Computed values

Formula; Space group; System; Theory; Remark; Result; experiment
Sn2Te3; R-3m; -; r²SCAN+rVV10; -; average DOS within approximately ±0.2 eV of the Fermi level 0.478 states/eV per atom; -
wurtzite BeO; P63mc; ε = +2% along [1-100], all other strain components zero; PBEsol; -; "lowest zone-center optical phonon frequency (negative if imaginary) 322.9 cm⁻¹; ⟨ε∞⟩ 3.135; orientationally averaged refractive index in the long-wavelength limit 1.771"; "unstrained BeO (P63mc): electronic permittivity 2.95 (square of refractive index); unstrained BeO (hexagonal, P63mc): refractive index 1.719 (293 K)"
monoclinic Bi2MgRuO6; P21/c; -; r2SCAN; One compound that might be among its lowest competing phases, Bi15Ru16O55 (from the Materials Project, space group Cm, with 172 atoms in its primitive cell), went uncalculated, so the energy above the hull may be too low; energy above the convex hull 24 meV atom⁻¹; -
Ca2MgIrO6; P21/c; -; r²SCAN shifted to the HSE06 gap; -; "calculated absorption threshold measured from the band-gap energy 0.41 eV; absorption threshold for vertical transitions at α = 10 μm⁻¹ 2.26 eV; direct contribution to the absorption coefficient at 589 nm 1.9 per μm; theoretical maximum power conversion efficiency of a 0.5 μm thick solar cell from direct absorption 18.5 %"; -